First-principles data

At the DFT-PBEsol level, cubic ReO3 (space group Pm-3m) (-2.4% biaxial strain in the (001) plane) shows a mean Fermi velocity ⟨vF⟩ of 9.177 10⁵ m/s, a direction-averaged ωp of 6.053 eV, an ωp (basal plane) of 6.146 eV, an ωp ∥ c of 5.862 eV, a (ρλ)_avg over directions of 12.56 10⁻¹⁶ Ω m² and a (ρλ)_ab of 12.41 10⁻¹⁶ Ω m². In experiments on ReO3 (Pm-3m), the plasma energy is 5.5 eV (by Drude analysis of optical data, on a bulk sample). In experiments on unstrained ReO3 (Pm-3m), the plasma energy is 5.5 eV. At the DFT (r2SCAN) level, L12 LaPd3 (space group Pm-3m) (remark: doubtful) shows a mean Fermi velocity ⟨vF⟩ of 7.962 10⁵ m/s. At the DFT (LDA) level, Si2CGe (space group R3m) (+3% uniaxial strain along [0001]) (remark: doubtful) shows a mean Fermi velocity ⟨vF⟩ of 8.620 10⁵ m/s. At the DFT-PBEsol level, AuAg2Sn (space group P3m1) (remark: doubtful) shows a mean Fermi velocity ⟨vF⟩ of 11.74 10⁵ m/s.